First-principles data

compound  space group  case  measured  method  remark  result
glassy 38.7Si3N4·61.3AlN  -  -  -  r2SCAN+rVV10  a learned potential made the glass  harmonic lattice specific heat C_V at 500 K 0.969 kJ/(kg K); harmonic lattice specific heat C_V at 600 K 1.04 kJ/(kg K)
Ca2Au2AsSb  P3m1  -  -  PBEsol  -  compression modulus 57 GPa
Al2CoIr2MnTi2  P-4m2  -  -  r2SCAN  -  elastic stiffness constant C11 327 GPa; elastic stiffness constant C12 64.3 GPa; elastic stiffness constant C13 143 GPa; elastic stiffness constant C33 203 GPa; elastic stiffness constant C44 134 GPa; elastic stiffness constant C66 56.3 GPa
CaGaIr2P  P4/nmm  -  -  r2SCAN  -  absorptive part of the interband relative permittivity at 0.5 eV 60; absorptive part of the interband relative permittivity at 0.75 eV 36; absorptive part of the interband relative permittivity at 1 eV 28; absorptive part of the interband relative permittivity at 1.25 eV 20; absorptive part of the interband relative permittivity at 1.5 eV 17; absorptive part of the interband relative permittivity at 2 eV 14
HfNiCuAl  P-6m2  -  -  r2SCAN  -  density of states at the Fermi level 0.60 per eV per atom
half-Heusler BiHfRh  -  -  -  PET-OMat-S (machine-learned potential)  -  Hill-averaged shear modulus G_H 52.23 GPa; Young's modulus (Voigt–Reuss–Hill average) 137.8 GPa; elastic stiffness coefficient c11 199.0 GPa; elastic stiffness coefficient c12 91.21 GPa; elastic stiffness coefficient c44 51.15 GPa; ν_VRH 0.319
SeTe  P1  As dopant on a Se site (AsSe), 1a (0.73, 0.77, 0.84)  -  DD-RSH-CAM  -  transition level ε(-/+) measured from the VBM 0.12 eV; transition level ε(-/+) measured down from the CBM 0.77 eV
NiY2  Pnma  spin-orbit: if heavy  -  r2SCAN with the coupling to phonons  -  γ (r2SCAN, with SOC correction if any) 12.48 mJ/(mol K²)
B2La5N4O2  C2/m  -  -  r2SCAN  -  rigidity modulus 73 GPa; modulus of elasticity 187 GPa
Cl6NpTl3  P2_1/c  -  -  r2SCAN+rVV10  -  N_V (300 K) 6.8e+20 cm^-3; valence-band separation E_v1 − E_v2 within the VBM spin channel 0.00 eV; energy separation between the spin-up and spin-down valence-band maxima 2.14 eV
K3O4P  Pnma  -  refractive index 1.5  r2SCAN  -  ε_inf 2.32; ionic contribution to the dielectric constant 3.97; optical index n 1.52; Δn 0.004; normal-incidence reflectance below the band gap 0.043; α_el 9.78 Å³ per formula unit
CdSeTe4Zn4  Imm2  interstitial H atom (H_i), under the most favorable growth conditions for the defect  -  r2SCAN+rVV10 with HSE06 band edges  -  defect formation enthalpy with the Fermi energy at midgap 2.20 eV
andalusite (Al2O5Si)  -  (110) facet, terminated by 2 O, with half a plane of Al2Si2O2 and O beneath  -  r2SCAN  -  energy of filled surface states above the top of the valence band 1.87 eV; direction-averaged surface stress (tensile positive) 1.2 N/m
CoSnU  P-62m  -  -  r2SCAN  -  resistivity–mean free path product along the worst axis 48.8 ×10⁻¹⁶ Ω m²; spin polarisation of the current -27 %
FrSnSbTe3  P21/m  119Sn Mössbauer spectrum  -  r2SCAN+rVV10  -  Sn isomer shift relative to CaSnO3 or SnO2 2.83 mm/s; Sn quadrupole splitting 0.82 mm/s; EFG tensor eigenvalue V_zz for Sn -9.89 ×10²¹ V/m²; asymmetry parameter of the electric field gradient at Sn 0.06
Br4Cl2Rb2Ru  C2/m  -  -  r2SCAN+rVV10  -  effective electron mass in the b direction 11 m₀; m_e* (14° from [10−1]) 13 m₀; m_e* (23° from [101]) 32 m₀
Mg8Sc  I4/mmm  -  -  r2SCAN  -  spectral extent of optical hyperbolicity 0.00 eV; average interband contribution to Im(ε) in the 800–2500 nm range 68
rock-salt ScN  Fm-3m  -  band gap 1.2 eV (rock salt, ARPES)  HSE06  -  calculated bandgap 0.92 eV
Ag3Pt8Y  R3m  -  -  r2SCAN  -  absorptive part of the interband relative permittivity at 0.5 eV 111; absorptive part of the interband relative permittivity at 0.75 eV 63; absorptive part of the interband relative permittivity at 1 eV 47; absorptive part of the interband relative permittivity at 1.25 eV 35; absorptive part of the interband relative permittivity at 1.5 eV 26; absorptive part of the interband relative permittivity at 2 eV 18
BiClSb  C2/m  -  -  r2SCAN+rVV10  -  effective mass of holes in the b direction 0.12 m₀; effective mass of holes in the [10−1] direction 0.60 m₀; m*_h (17° off [101]) 1.2 m₀
HScTe  P-6m2  -  -  HSE06  -  calculated bandgap 1.16 eV
TiSn7O16  Immm  (100) surface  -  r2SCAN  -  surface energy σ 1.25 J m-2
chalcopyrite CuGaTe2  -  Mn dopant on a Cu site (MnCu), 1 out of 8  -  PBEsol  -  net magnetic moment of the simulation cell (spin only) 4.074 μ_B; largest local spin magnetic moment μ_spin 3.813 μ_B
F6KRb2Sc  P2_1/c  -  -  r2SCAN shifted to the HSE06 gap  -  lowest photon energy with direct absorption coefficient α_dir ≥ 1 μm⁻¹ 9.09 eV; calculated absorption edge offset above E_g 0.19 eV; lowest photon energy with direct absorption coefficient α_dir ≥ 10 μm⁻¹ 9.44 eV; direct absorption coefficient at 589 nm 0.00 per μm; ideal PCE at 0.5 μm absorber thickness (direct transitions only) 0.0 %